Values from experiment

When CuAs12P4S12Br (P31c, Z = 4, 295 K, diffraction) is measured, the volume of the unit cell is 3348 Å³, or 27.90 Å³ per atom. Researchers measured C7H6NO2 (P-1, Z = 2, 173 K, diffraction) and found that its volume of the unit cell is 310.8 Å³, or 9.71 Å³ per atom.